Simulation summary

According to r2SCAN+rVV10, orthorhombic SnSe (space group Pnma, no. 62) (at 300 K) has a lattice thermal conductivity (a) of 0.93 W/(m K), a lattice thermal conductivity (b) of 2.9 W/(m K) and a lattice thermal conductivity (c) of 1.4 W/(m K). Measurements on it find a thermal conductivity of 0.02 W/(cm K) (orthorhombic distorted rock salt, 300 K) and a thermal conductivity of 1.7 W/(m K) (along c, 300 K, PPMS thermal transport option and laser flash).

At the r2SCAN+U level, Ca2V3O8 (space group C2/m, no. 12) (at 300 K) shows a lattice thermal conductivity (a) of 5.5 W/(m K), a lattice thermal conductivity (b) of 5.5 W/(m K) and a lattice thermal conductivity (c) of 6.2 W/(m K).

At the r2SCAN level, Cu2B2Se3S (space group C2) (at 600 K) shows a lattice thermal conductivity of 3.3 W/(m K), an isotopically pure lattice thermal conductivity of 3.4 W/(m K), a lattice thermal conductivity in 100 nm grains of 2.1 W/(m K), a lattice thermal diffusivity of 1.4 mm²/s, an isochoric heat capacity of 2.44 MJ/(m³ K) and a heat capacity weighted anharmonic linewidth percent of frequency of 3.7.

According to r2SCAN, LuYO2(O2) (space group Cm, no. 8) (at 300 K) has a lattice thermal conductivity of 16 W/(m K), an isotopically pure lattice thermal conductivity of 16 W/(m K), a lattice thermal conductivity in 100 nm grains of 9.2 W/(m K), a lattice thermal diffusivity of 6.0 mm²/s, an isochoric heat capacity of 2.61 MJ/(m³ K) and a heat capacity weighted anharmonic linewidth percent of frequency of 1.2.

At the r2SCAN+rVV10 level, Zn3In2Se6 (space group R3, no. 146) (at 300 K) shows a lattice thermal conductivity of 4.3 W/(m K), an isotopically pure lattice thermal conductivity of 4.3 W/(m K), a lattice thermal conductivity in 100 nm grains of 2.2 W/(m K), a lattice thermal diffusivity of 2.7 mm²/s, an isochoric heat capacity of 1.57 MJ/(m³ K) and a heat capacity weighted anharmonic linewidth percent of frequency of 1.4.

At the r2SCAN+U level, CoSc2IrO8 (space group Cmmm, no. 65) (at 300 K) shows a lattice thermal conductivity of 9.4 W/(m K), an isotopically pure lattice thermal conductivity of 9.4 W/(m K), a lattice thermal conductivity in 100 nm grains of 6.5 W/(m K), a lattice thermal diffusivity of 3.4 mm²/s, an isochoric heat capacity of 2.80 MJ/(m³ K) and a heat capacity weighted anharmonic linewidth percent of frequency of 2.3.

According to r2SCAN, Li3As (space group P63/mmc) (at 300 K) has a lattice thermal conductivity (a) of 3.4 W/(m K), a lattice thermal conductivity (b) of 3.4 W/(m K) and a lattice thermal conductivity (c) of 3.3 W/(m K).

At the r2SCAN+rVV10 level, Sc3In3HfSe8 (space group R-3m, no. 166) (at 300 K) shows a lattice thermal conductivity of 0.80 W/(m K), an isotopically pure lattice thermal conductivity of 0.81 W/(m K), a lattice thermal conductivity in 100 nm grains of 0.71 W/(m K), a lattice thermal diffusivity of 0.53 mm²/s, an isochoric heat capacity of 1.52 MJ/(m³ K) and a heat capacity weighted anharmonic linewidth percent of frequency of 5.9.

According to r2SCAN+rVV10, K2Sn2Se5 (space group C2/c, no. 15) (at 300 K) has a lattice thermal conductivity of 0.65 W/(m K), an isotopically pure lattice thermal conductivity of 0.65 W/(m K), a lattice thermal conductivity in 100 nm grains of 0.54 W/(m K), a lattice thermal diffusivity of 0.48 mm²/s, an isochoric heat capacity of 1.35 MJ/(m³ K) and a heat capacity weighted anharmonic linewidth percent of frequency of 4.1.

At the r2SCAN+rVV10 level, MgPSeS2 (space group C2/m, no. 12) (at 300 K) shows a lattice thermal conductivity (a) of 8.4 W/(m K), a lattice thermal conductivity (b) of 7.9 W/(m K) and a lattice thermal conductivity (c) of 2.3 W/(m K).

At the r2SCAN+rVV10 level, RhGeTe3 (space group R-3) (at 300 K) shows a lattice thermal conductivity (a) of 17 W/(m K), a lattice thermal conductivity (b) of 17 W/(m K) and a lattice thermal conductivity (c) of 1.6 W/(m K).

According to r2SCAN+U, Li2CoW2O8 (space group P-1) (at 600 K) has a lattice thermal conductivity of 2.7 W/(m K), an isotopically pure lattice thermal conductivity of 2.7 W/(m K), a lattice thermal conductivity in 100 nm grains of 2.3 W/(m K), a lattice thermal diffusivity of 0.74 mm²/s, an isochoric heat capacity of 3.61 MJ/(m³ K) and a heat capacity weighted anharmonic linewidth percent of frequency of 5.2.